Simulation summary

monoclinic niobium dioxide (P2_1/c, No. 14) by r²SCAN => longitudinal sound velocity 7.65 km/s, transverse speed of sound 3.85 km/s, vm 4.31 km/s, Debye temperature 565 K, κ_min 1.7 W/m-K; vs measured: NbO2 (I41/a): Debye temperature = 591 K (single crystal, 295 K, from elastic constants, ultrasonic pulse transit times); NbO2 (tetragonal, I41/a): longitudinal speed of sound = 7.832 km/s (296 K, Hill average from single-crystal constants, ultrasonic pulse), transverse speed of sound = 4.041 km/s (296 K, Hill average from single-crystal constants, ultrasonic pulse)